Crystal  Symmetry  System  Functional  Result  experiment
cubic Ca2AgIn  Fm-3m  -  hybrid DFT (HSE06)  V/N 27.5 Å^3/atom  -
tetragonal NaCu2VO4  I-42m  temperature: 600, bands: hse06, carriers: holes, doping: 19  perturbation theory (r2SCAN+U)  high-frequency dielectric constant ε_∞ used in the AMSET calculation 5.3  -
monoclinic ZrAgAu  P2_1/m  -  DFT (r2SCAN)  normalized volume derivative of the magnetic moment, (V/M)(dM/dV) 0.22; modulus of hydrostatic compression 135 GPa  -
cubic KBaHgBi  F-43m  -  PET-MAD-S 1.6 (machine-learned potential)  G_VRH 14.04 GPa; Young's modulus (Voigt–Reuss–Hill average) 34.85 GPa; elastic stiffness c11 40.35 GPa; elastic stiffness c12 13.42 GPa; elastic stiffness c44 14.44 GPa; Poisson's ratio (Voigt–Reuss–Hill average) 0.241  -
monoclinic Sr2GaGeN  P2_1/m  -  PET-OMat-S (machine-learned potential)  bulk modulus K 48 GPa  -
monoclinic TlTiS4  P2_1/c  -  a fit to the RPA's screening (on r2SCAN's bands)  range-separation parameter 1.23 Å⁻¹  -
orthorhombic Mg2NiRhGe2  Ibam  -  DFT (r2SCAN)  reflectivity at 450 nm 37 %; reflectivity at 550 nm 50 %; reflectivity at 633 nm 49 %; reflectivity at 650 nm 49 %  -
Si2BP  I-42d  -  hybrid DFT (HSE06)  electronic contribution to the dielectric constant 9.81; RI 3.13; birefringence δ 0.075; below-gap reflectance 0.266; α_el 10.8 Å³ per formula unit  -
monoclinic Pt2Te  C2/m  -  DFT (r2SCAN)  L* (CIELAB colour) 82; CIE a* 0.00; CIELAB b* (+ yellow, − blue) 3; C* (CIELAB color) 3  -
CsF (100) deposited on Sr3Sn2O7 (100)  -  -  r2SCAN+rVV10  separation work 0.91 J/m²; shortest interatomic distance across the interface 2.51 angstrom; dipole potential step across the interface -1.33 eV  -
chalcopyrite GaSb0.5As0.5  -  Mg incorporated on the Ga sublattice, Δμ at the growth limit of lowest defect ΔH_f  r2SCAN+rVV10 with HSE06 band edges  formation energy with the Fermi level at midgap 0.44 eV  -
tetragonal Mo2B  I4/mcm  -0.5% uniaxial strain along [001]  DFT (PBEsol)  theoretical VBM–CBM gap 0.00 eV  unstrained Mo2B (I4/mcm): band gap 0 eV (a metal, no gap)